Simulation summary

crystal & space group & system & theory & remark & result & measured \\
\hline
boron oxide & C2/m & - & r2SCAN+rVV10 & - & heat of formation -2.46 eV per atom & B2O3 (phase not stated): formation enthalpy = -1273 kJ/mol (298 K) \\
Pd$_3$RhGe$_2$ & Pmc2$_1$ & - & DFT-r2SCAN & - & Pd 4d electron count per atom (filled states) 9.3; Pd 4d-band center vs. E$_F$ (occupied states) -3.49 eV; Rh 4d electron count per atom (filled states) 8.4; Rh 4d-band center vs. E$_F$ (occupied states) -2.31 eV; Ge 4s electron count per atom (filled states) 1.4; Ge 4s-band center vs. E$_F$ (occupied states) -9.64 eV & - \\
MgSb & Pbca & - & r2SCAN+rVV10 & - & V$_{zz}$(Mg) -1.18 ×10²¹ V/m²; EFG asymmetry parameter η at the Mg site 0.89; absolute value of eQV_zz/h at the magnesium nucleus 5.69 MHz; maximum magnesium nuclear quadrupole resonance (NQR) frequency 1.53 MHz; V$_{zz}$(Sb) 35.2 ×10²¹ V/m²; EFG asymmetry parameter η at the Sb site 0.11 & - \\
Sc5FeAg4 & P4/mmm & - & PBEsol+DMFT & - & largest paramagnetic-state d-shell local moment at long times 0.256 μ_B; largest equal-time local magnetic moment of any d shell 1.688 μ_B; quasi-particle mass in units of the bare band mass 1.054 & - \\
keatite (silica) & P4$_3$2$_1$2 & - & DFT-HSE06 & - & calculated smallest direct gap 7.61 eV; calculated band gap with SOC 7.56 eV & SiO2 (P42/mnm): optical gap = 8.75 eV (single crystal, 290 K, optical absorption threshold); SiO2 (phase not stated): band gap = 9.0 eV (300 K) \\
In$_3$Nb$_2$Hf$_4$C$_3$ & C2/c & - & DFT-r2SCAN & - & volume 16.9 Å^3/atom & - \\
Pd$_2$Ag$_2$O$_7$ & Pmmm & - & DFT-r2SCAN & - & mass density 5.88 g/cm³; decomposition energy (negative if stable) 152 meV/atom; cohesion energy 3.26 eV per atom; N(E$_F$) 0.32 per eV per atom & - \\
inverse Heusler CoFe$_2$Si & F$\bar{4}$3m & - & DFT-r2SCAN & - & compression modulus 218 GPa & - \\
tricopper silicide & I4/mmm & - & DFT-r2SCAN & - & volume 11.6 Å^3/atom & - \\
Sr$_6$TeSe$_2$S$_3$ & C2/m & - & r2SCAN+rVV10 & - & ∂E$_g$/∂p -56.1 meV/GPa; calculated volume deformation potential of the band gap a$_V$ 2.68 eV; calculated direct-gap volume deformation potential a$_V$ 2.56 eV; bulk modulus 47.8 GPa & - \\
Zn$_2$Si$_2$AsP$_3$ & C2 & at 300 K & DFT-r2SCAN & - & κ$_{lat}$ (a axis) 24 W/(m K); κ$_L$ along b 21 W/(m K); phonon thermal conductivity parallel to c 25 W/(m K) & - \\
BaNpO$_2$(PO$_4$)·H$_2$O & P2$_1$/c & (011) slab, outermost layer H (out of OH), subsurface O (out of OH), NpO$_2$ (out of NpO$_2$H), O, H (out of NpO$_2$H), H, H (out of OH), O (out of OH) and P & DFT-r2SCAN & - & displacement of surface hydrogen atoms away from the middle of the slab -1.24 Å & - \\
Al$_{20}$V$_2$La & Fd$\bar{3}$m & (100) slab, outermost layer 4 Al, subsurface Al and, on the other side, outermost layer 2 Al, subsurface LaAl$_4$ & DFT-r2SCAN & - & surface energy γ̄ (mean of top and bottom surfaces) 1.20 J/m^2; isotropic part of the mean tensile surface stress 2.4 N/m & - \\
C$_{14}$H$_{12}$N$_4$PbS$_2$ & Pc & - & r2SCAN+rVV10 & - & second-order elastic constant C$_{11}$ 15.9 GPa; second-order elastic constant C$_{12}$ 11.2 GPa; second-order elastic constant C$_{13}$ 9.7 GPa; second-order elastic constant C$_{22}$ 19.5 GPa; second-order elastic constant C$_{23}$ 11.5 GPa; second-order elastic constant C$_{33}$ 41.4 GPa & - \\
MoHfZr & P3m1 & - & PET-OMAD-S (machine-learned potential) & - & minimum optical phonon frequency ω$_{min}$ at the Γ point (imaginary modes negative) 120.4 cm-1 & - \\
Ga$_9$Ni$_2$Ba$_3$ & Immm & - & DFT-r2SCAN & - & interband imaginary permittivity ε″ at 3 eV 13; interband imaginary permittivity ε″ at 5 eV 7.0 & - \\
NbTiRb$_2$Se$_4$ & P3m1 & - & r2SCAN+rVV10 & the magnetic order is undecided & highest magnetic moment on any atom 0.82 μ_B; spontaneous magnetization 0.06 T; abs(P(E$_F$)) 98 %; energy of the lowest non-ferromagnetic order relative to the ferromagnetic state 0.0 meV per magnetic atom & - \\
Ag3BiS4 & C2/m & - & DFT-r2SCAN & - & volume 20.7 Å^3/atom & - \\
NaCl-type neptunium monophosphide & - & substitutional Hf on the Np site, 1 in 16 & DFT-PBEsol & - & cell parameter a 5.494 Å; ⟨d$_{NN}$⟩ (dopant site, 6-fold coordination) 2.685 Å; per-atom volume change ΔV/V$_0$ -1.470 % & - \\
Ba2SnBr & C2/m & - & r2SCAN+rVV10 & - & interband imaginary permittivity ε″ at 0.5 eV 10; interband imaginary permittivity ε″ at 0.75 eV 7.7; interband imaginary permittivity ε″ at 1 eV 7.9; interband imaginary permittivity ε″ at 1.25 eV 9.3; interband imaginary permittivity ε″ at 1.5 eV 8.8; interband imaginary permittivity ε″ at 2 eV 8.8 & - \\
Li9Ca2AlNF13 & I4mm & - & DFT-HSE06 & - & calculated smallest direct gap 4.05 eV & - \\
CoCr2Se4 & C2/m & (110) surface, ending in Se over Cr, from the bulk band edges & DFT-r2SCAN & - & VBM depth below vacuum 5.51 eV & - \\
Mo$_2$AgEuO$_8$ & I$\bar{4}$ & - & DFT-r2SCAN & - & E$_{hull}$ 0.0 meV/atom; cohesion energy 5.45 eV per atom; mass density 6.08 g/cm³ & - \\
IrBaGe$_3$ & I4mm & - & vdW-DF-C09 & - & volume 21.3 Å^3/atom & - \\